{"compound": "Mg₂SnBeSe₄", "space_group": "C2/m", "method": "PBEsol", "mean atomic volume [A^3/atom]": 20.4}
{"compound": "rock-salt ScSe", "space_group": "Fm3̄m", "method": "r2SCAN", "mean atomic volume [A^3/atom]": 20.4, "experiment": "volume 20.09 Å³/atom (diffraction)"}
{"compound": "Li₂ThPd₅", "space_group": "I4/mmm", "method": "r2SCAN", "mean atomic volume [A^3/atom]": 15.8}
{"compound": "KAuC₂", "space_group": "P4₂/mmc", "system": "biaxial ε_∥ = -1.2%, (001) plane", "method": "WC", "mean atomic volume [A^3/atom]": 24.3}
{"compound": "Ag₆AuIn", "space_group": "P6̄m2", "method": "r2SCAN", "mean atomic volume [A^3/atom]": 17.8}
{"compound": "Ag₃UI₂Br₆", "space_group": "C2/m", "method": "r2SCAN+U", "mean atomic volume [A^3/atom]": 33.5}
{"compound": "WFe₃Pt₁₂", "space_group": "P4/mmm", "method": "r2SCAN", "mean atomic volume [A^3/atom]": 14.8}
{"compound": "Y₂AuMg", "space_group": "Fm3̄m", "system": "biaxial ε_∥ = +2%, (111) plane", "method": "r2SCAN", "mean atomic volume [A^3/atom]": 25.4}